First-principles data

Task: estimate the DFT-r2SCAN result for HgF2 [Fm-3m] (-1.6% uniaxial strain along [111]).
Answer: strain energy Es 0.410 meV/atom and applied uniaxial stress (σ > 0 for tension) -0.568 GPa

Task: estimate the r2SCAN+rVV10 result for ScBr3Cl6 [#148].
Answer: calculated energy band gap 1.86 eV

Q: What does DFT-r2SCAN give for φ-In2Ag (at 4 GPa)?
A: The V/N is 21.2 Å³ per atom.
Experimentally, In2Ag (I4/mcm) at ambient pressure has a volume of 22.17 Å³/atom (diffraction).

Task: estimate the DFT-r2SCAN result for Ir2Rh5Li7B4 [#65].
Answer: volumetric mass density 7.41 g/cm³, E_hull (compound itself excluded from the hull) 37 meV/atom, cohesion energy 4.73 eV/atom and density of states at the Fermi energy 0.26 per eV per atom

Q: What does DFT-PBEsol give for a neutral Rb vacancy in RbKSn2O3 [R-3m] (under +1% of biaxial strain in the (0001) plane (on the ordered crystal's own axes), 28-atom cell)?
A: The avg. 1NN radial relaxation around the defect (+ outward, − inward) is 0.134 Å and the largest atomic shift in the host crystal is 0.134 Å.

Task: estimate the DFT-PBE result for CsBC2O6 [#9].
Answer: calculated Eg^dir 5.47 eV

Q: What does DFT-r2SCAN give for OsLa2N4 [#139]?
A: The r2SCAN plasma frequency is 4.27 eV, the line resistivity at 8 nm linewidth and 300 K (square cross-section, r2SCAN) is 31.1 μΩ cm, the Ziman resistivity ρe-ph at T = 77 K (r²SCAN) is 4.06 μΩ cm, the temperature coefficient of the phonon-limited resistivity at 300 K in r2SCAN is 0.43 % per K, the r2SCAN Drude scattering time τ at 300 K is 7.4 fs and the ρ_max/ρ_min over crystal directions is 10.51.

Task: estimate the DFT-PBEsol result for RbNdBeO3 [P63/mmc] (compare: mixture) (remark: 4f levels left out).
Answer: PBEsol equilibrium volume 15.55 Å³ per atom and E_f (PBEsol) -2.578 eV/atom

Task: estimate the r2SCAN+rVV10 result for ZrSe2S [#11].
Answer: V/N 22.7 Å³ per atom

Q: What does DFT-r2SCAN give for Sn3Zr5N [#193]?
A: The magnetization M is 0.00 μB/atom.

Q: What does DFT-HSE06 give for Pb2C2O4Cl2 [#12]?
A: The calculated energy band gap is 4.48 eV.

Q: What does r2SCAN+rVV10 give for ZrSnSe3 [Pnma]?
A: The magnetization M is 0.00 μB/atom.

Task: estimate the DFT-r2SCAN result for Ti3NH4 [#166] (metal: Li).
Answer: reduction potential vs. Li 0.46 V and first-step Li uptake capacity 166 mAh/g

Task: estimate the DFT-PBE result for cubic V3Si (remark: doubtful: it includes the strain energy of another functional's geometry).
Answer: formation enthalpy -0.46 eV/atom
In experiments on V3Si (Pm-3n), the formation enthalpy is -150.62 kJ/mol (298 K).

Task: estimate the DFT-HSE06 result for Sn4InCs3 [#63].
Answer: calculated Eg^dir 1.17 eV

Task: estimate the DFT-r2SCAN result for the (101) surface of MoNiB2 [Pnma] (no spin).
Answer: WF 4.58 eV

Task: estimate the DFT-r2SCAN result for Pb2SiO4 [#146].
Answer: V/N 18.8 Å³ per atom
Measurements on Pb2SiO4 (C2) find a volume of 16.01 Å³/atom (diffraction).

Q: What does DFT-PBEsol give for Au2BaK [#225]?
A: The V/N is 29.2 Å³ per atom.

Task: estimate the r2SCAN+rVV10 result for FeHf5Te2 [#140].
Answer: volumetric mass density 12.36 g/cm³, E_hull (compound itself excluded from the hull) 67 meV/atom, cohesion energy 5.85 eV/atom and density of states at the Fermi energy 0.50 per eV per atom

Q: What does DFT-r2SCAN give for Ga2Cd3Sr [#191]?
A: The frequency of the highest optical mode at q = 0 neglecting LO–TO splitting is 181 cm^-1, the min. optical phonon freq. is 40 cm^-1 and the vibrational frequency of strontium moving in phase with its own copies is 87 cm^-1.

Q: What does PET-MAD-S 1.6 (machine-learned potential) give for ZnTe (+3% uniaxial strain along [111])?
A: The strain energy Es is 6.317 meV/atom and the applied uniaxial stress (σ > 0 for tension) is 2.306 GPa.

Task: estimate the DFT-r2SCAN result for Pd2Hg2In [P4/mbm].
Answer: volumetric mass density 12.49 g/cm³, E_hull (compound itself excluded from the hull) 101 meV/atom, cohesion energy 2.56 eV/atom and density of states at the Fermi energy 0.33 per eV per atom

Task: estimate the DFT-PBEsol result for CoAl [R-3m] (remark: doubtful).
Answer: DOS within ~0.4 eV of EF 0.427 states/eV per atom

Task: estimate the optB88-vdW result for CdGe2ZnO4 [#99] (at 3 GPa).
Answer: DOS within ~0.4 eV of EF 0.083 states/eV per atom